First-principles data

Pd2IrTe2 (space group Ibam) was studied in r²SCAN, where its E_above_hull equals 75 meV per atom, its cohesion energy equals 4.23 eV/atom, its DOS at the Fermi level equals 0.29 per eV per atom, its unrenormalised electronic heat capacity coefficient equals 3.45 mJ/(mol K²), its ρ equals 11.15 g cm⁻³ and its formation energy E_f calculated with spin–orbit coupling (SOC) equals -0.238 eV/atom.

Within r²SCAN, In₄Sc₅Y (space group P4/mmm) is found to have an E_above_hull of 107 meV per atom, a cohesion energy of 3.81 eV/atom, a DOS at the Fermi level of 0.59 per eV per atom, an unrenormalised electronic heat capacity coefficient of 14.0 mJ/(mol K²) and a ρ of 5.43 g cm⁻³.

Within r²SCAN, V₁₀Si₆N (space group P-31m) is found to have an E_above_hull of 0.0 meV per atom, a cohesion energy of 5.43 eV/atom, a DOS at the Fermi level of 0.67 per eV per atom, an unrenormalised electronic heat capacity coefficient of 27.0 mJ/(mol K²) and a ρ of 5.51 g cm⁻³.

Within r²SCAN, SnAuSc₂ (space group P2₁/m) is found to have an E_above_hull of 51 meV per atom, a cohesion energy of 4.45 eV/atom, a DOS at the Fermi level of 0.77 per eV per atom, an unrenormalised electronic heat capacity coefficient of 7.28 mJ/(mol K²), a ρ of 7.64 g cm⁻³ and a formation energy E_f calculated with spin–orbit coupling (SOC) of -0.785 eV/atom.

Within r²SCAN, CrSc₆Sb₂ (space group P-62m) is found to have an E_above_hull of 7 meV per atom, a cohesion energy of 4.23 eV/atom, a DOS at the Fermi level of 0.28 per eV per atom, an unrenormalised electronic heat capacity coefficient of 5.94 mJ/(mol K²), a ρ of 4.54 g cm⁻³ and a formation energy E_f calculated with spin–orbit coupling (SOC) of -0.591 eV/atom.

silver telluride (Ag₂Te) (space group P42₁2) was studied in r2SCAN+rVV10, where its E_above_hull equals 46 meV per atom, its cohesion energy equals 2.98 eV/atom, its DOS at the Fermi level equals 0.015 per eV per atom, its unrenormalised electronic heat capacity coefficient equals 0.12 mJ/(mol K²), its ρ equals 7.51 g cm⁻³ and its formation energy E_f calculated with spin–orbit coupling (SOC) equals -0.030 eV/atom. In the lab, Ag2Te (P21/c) shows a cohesive energy of 2.82 eV per atom (heats of formation) and a formation enthalpy of -36 kJ/mol, or -0.124 eV/atom (298.15 K). In the lab, Ag2Te (hessite, P21/c) shows a density of 8.4 g/cm³ (calculated from X-ray cell).

Within r2SCAN+rVV10, TlRbSb (space group C2/m) is found to have an E_above_hull of 20 meV per atom, a cohesion energy of 2.37 eV/atom, a DOS at the Fermi level of 0.16 per eV per atom, an unrenormalised electronic heat capacity coefficient of 1.17 mJ/(mol K²), a ρ of 6.26 g cm⁻³ and a formation energy E_f calculated with spin–orbit coupling (SOC) of -0.376 eV/atom.

Zn₃Ag₂Ca (space group P6/mmm) was studied in r²SCAN, where its E_above_hull equals 0.0 meV per atom, its cohesion energy equals 2.28 eV/atom, its DOS at the Fermi level equals 0.39 per eV per atom, its unrenormalised electronic heat capacity coefficient equals 5.46 mJ/(mol K²) and its ρ equals 6.79 g cm⁻³.

Y₅GeSe₄ (space group I4/m) was studied in r²SCAN, where its E_above_hull equals 0.0 meV per atom, its cohesion energy equals 5.37 eV/atom, its DOS at the Fermi level equals 0.39 per eV per atom, its unrenormalised electronic heat capacity coefficient equals 9.2 mJ/(mol K²) and its ρ equals 5.69 g cm⁻³.

Within r²SCAN, Ru₆NbTa₅ (space group Immm) is found to have an E_above_hull of 3 meV per atom, a cohesion energy of 7.41 eV/atom, a DOS at the Fermi level of 0.63 per eV per atom, an unrenormalised electronic heat capacity coefficient of 17.8 mJ/(mol K²), a ρ of 14.11 g cm⁻³ and a formation energy E_f calculated with spin–orbit coupling (SOC) of -0.414 eV/atom.

Within r²SCAN, Sn₂In₄Sr₃ (space group C2/m) is found to have an E_above_hull of 27 meV per atom, a cohesion energy of 2.99 eV/atom, a DOS at the Fermi level of 0.21 per eV per atom, an unrenormalised electronic heat capacity coefficient of 4.41 mJ/(mol K²), a ρ of 5.69 g cm⁻³ and a formation energy E_f calculated with spin–orbit coupling (SOC) of -0.606 eV/atom.

Pt₂RhW (space group Pmmn) was studied in r²SCAN, where its E_above_hull equals 0.0 meV per atom, its cohesion energy equals 6.49 eV/atom, its DOS at the Fermi level equals 0.66 per eV per atom, its unrenormalised electronic heat capacity coefficient equals 6.24 mJ/(mol K²), its ρ equals 18.97 g cm⁻³ and its formation energy E_f calculated with spin–orbit coupling (SOC) equals -0.288 eV/atom.

Within r²SCAN, AgLaAs₂ (space group Fmm2) is found to have an E_above_hull of 14 meV per atom, a cohesion energy of 4.08 eV/atom, a DOS at the Fermi level of 0.18 per eV per atom, an unrenormalised electronic heat capacity coefficient of 1.64 mJ/(mol K²) and a ρ of 7.22 g cm⁻³. In the lab, AgLaAs2 (Pbcm) shows a Sommerfeld coefficient of 1.2 mJ/(mol K²) (from 2 to about 6 K, from the heat capacity, on a single crystal).

Within r²SCAN, Ga₂Mg₄La (space group Cmmm) is found to have an E_above_hull of 6 meV per atom, a cohesion energy of 2.72 eV/atom, a DOS at the Fermi level of 0.42 per eV per atom, an unrenormalised electronic heat capacity coefficient of 6.86 mJ/(mol K²) and a ρ of 3.90 g cm⁻³.

Al₄Ga₄Y₃ (space group Immm) was studied in r²SCAN, where its E_above_hull equals 85 meV per atom, its cohesion energy equals 3.97 eV/atom, its DOS at the Fermi level equals 0.38 per eV per atom, its unrenormalised electronic heat capacity coefficient equals 9.8 mJ/(mol K²) and its ρ equals 4.97 g cm⁻³.

Within r²SCAN, PtFe₃Sc₂ (space group P6₃/mmc) is found to have an E_above_hull of 47 meV per atom, a cohesion energy of 5.10 eV/atom, a DOS at the Fermi level of 0.61 per eV per atom, an unrenormalised electronic heat capacity coefficient of 8.58 mJ/(mol K²), a ρ of 8.11 g cm⁻³ and a formation energy E_f calculated with spin–orbit coupling (SOC) of -0.480 eV/atom.

Within r²SCAN, Pt₂Pd₈Ge (space group C2/m) is found to have an E_above_hull of 36 meV per atom, a cohesion energy of 4.52 eV/atom, a DOS at the Fermi level of 1.15 per eV per atom, an unrenormalised electronic heat capacity coefficient of 29.9 mJ/(mol K²), a ρ of 13.34 g cm⁻³ and a formation energy E_f calculated with spin–orbit coupling (SOC) of -0.151 eV/atom.

ScAuZnGa (space group F-43m) was studied in r²SCAN, where its E_above_hull equals 114 meV per atom, its cohesion energy equals 3.44 eV/atom, its DOS at the Fermi level equals 0.27 per eV per atom, its unrenormalised electronic heat capacity coefficient equals 2.52 mJ/(mol K²), its ρ equals 9.20 g cm⁻³ and its formation energy E_f calculated with spin–orbit coupling (SOC) equals -0.513 eV/atom.

CaAu7Ga2Sn2 (space group Cmmm) was studied in r²SCAN, where its E_above_hull equals 122 meV per atom, its cohesion energy equals 3.41 eV/atom, its DOS at the Fermi level equals 0.29 per eV per atom, its unrenormalised electronic heat capacity coefficient equals 8.2 mJ/(mol K²), its ρ equals 12.33 g cm⁻³ and its formation energy E_f calculated with spin–orbit coupling (SOC) equals -0.213 eV/atom.

Within r²SCAN, SnPt₆Ti (space group P4/mmm) is found to have an E_above_hull of 0.0 meV per atom, a cohesion energy of 5.92 eV/atom, a DOS at the Fermi level of 0.30 per eV per atom, an unrenormalised electronic heat capacity coefficient of 5.68 mJ/(mol K²), a ρ of 17.68 g cm⁻³ and a formation energy E_f calculated with spin–orbit coupling (SOC) of -0.637 eV/atom.

Within r²SCAN, InZnY (space group P6₃mc) is found to have an E_above_hull of 0.0 meV per atom, a cohesion energy of 3.26 eV/atom, a DOS at the Fermi level of 0.14 per eV per atom, an unrenormalised electronic heat capacity coefficient of 0.96 mJ/(mol K²) and a ρ of 6.59 g cm⁻³.

Within r2SCAN+rVV10, PtLa₄TeSe₂ (space group P2/m) is found to have an E_above_hull of 53 meV per atom, a cohesion energy of 5.72 eV/atom, a DOS at the Fermi level of 0.63 per eV per atom, an unrenormalised electronic heat capacity coefficient of 11.84 mJ/(mol K²), a ρ of 7.25 g cm⁻³ and a formation energy E_f calculated with spin–orbit coupling (SOC) of -1.846 eV/atom.

Within r²SCAN, Co₆MgAsP₃ (space group Amm2) is found to have an E_above_hull of 49 meV per atom, a cohesion energy of 4.37 eV/atom, a DOS at the Fermi level of 0.40 per eV per atom, an unrenormalised electronic heat capacity coefficient of 10.4 mJ/(mol K²) and a ρ of 7.14 g cm⁻³.

Within r²SCAN, Ru₅FeNb₆ (space group C2/m) is found to have an E_above_hull of 65 meV per atom, a cohesion energy of 6.44 eV/atom, a DOS at the Fermi level of 0.92 per eV per atom, an unrenormalised electronic heat capacity coefficient of 26.0 mJ/(mol K²) and a ρ of 9.92 g cm⁻³.

Within r²SCAN, Ga₈CoGd₂ (space group P4/mmm) is found to have an E_above_hull of 23 meV per atom, a cohesion energy of 3.69 eV/atom, a DOS at the Fermi level of 0.35 per eV per atom, an unrenormalised electronic heat capacity coefficient of 9.0 mJ/(mol K²) and a ρ of 7.84 g cm⁻³.

Within r²SCAN, Hf6Ni16Ge7 (space group Fm-3m) is found to have an E_above_hull of 0.0 meV per atom, a cohesion energy of 5.41 eV/atom, a DOS at the Fermi level of 0.52 per eV per atom, an unrenormalised electronic heat capacity coefficient of 35.7 mJ/(mol K²), a ρ of 10.99 g cm⁻³ and a formation energy E_f calculated with spin–orbit coupling (SOC) of -0.593 eV/atom.

Within r2SCAN+rVV10, Pa₂CsS₅ (space group Immm) is found to have an E_above_hull of 16 meV per atom, a cohesion energy of 5.61 eV/atom, a DOS at the Fermi level of 0.28 per eV per atom, an unrenormalised electronic heat capacity coefficient of 5.28 mJ/(mol K²), a ρ of 6.04 g cm⁻³ and a formation energy E_f calculated with spin–orbit coupling (SOC) of -1.881 eV/atom.

Cu2RhSn (space group P4/mmm) was studied in r²SCAN, where its E_above_hull equals 98 meV per atom, its cohesion energy equals 4.27 eV/atom, its DOS at the Fermi level equals 0.56 per eV per atom, its unrenormalised electronic heat capacity coefficient equals 5.32 mJ/(mol K²), its ρ equals 10.16 g cm⁻³ and its formation energy E_f calculated with spin–orbit coupling (SOC) equals -0.144 eV/atom.

GaTcTi₂ (space group P4/mmm) was studied in r²SCAN, where its E_above_hull equals 9 meV per atom, its cohesion energy equals 5.24 eV/atom, its DOS at the Fermi level equals 0.33 per eV per atom, its unrenormalised electronic heat capacity coefficient equals 3.08 mJ/(mol K²) and its ρ equals 7.21 g cm⁻³.

Within r²SCAN, Cr₂Mo₄V₅ (space group P-1) is found to have an E_above_hull of 83 meV per atom, a cohesion energy of 4.82 eV/atom, a DOS at the Fermi level of 0.78 per eV per atom, an unrenormalised electronic heat capacity coefficient of 20.1 mJ/(mol K²) and a ρ of 8.01 g cm⁻³.

Within r²SCAN, Cr₄FeNiS₈ (space group F-43m) is found to have an E_above_hull of 0.0 meV per atom, a cohesion energy of 4.27 eV/atom, a DOS at the Fermi level of 0.07 per eV per atom, an unrenormalised electronic heat capacity coefficient of 2.2 mJ/(mol K²) and a ρ of 3.98 g cm⁻³.

Within r²SCAN, ScAgAuZn (space group F-43m) is found to have an E_above_hull of 51 meV per atom, a cohesion energy of 3.40 eV/atom, a DOS at the Fermi level of 0.51 per eV per atom, an unrenormalised electronic heat capacity coefficient of 4.80 mJ/(mol K²), a ρ of 9.96 g cm⁻³ and a formation energy E_f calculated with spin–orbit coupling (SOC) of -0.467 eV/atom.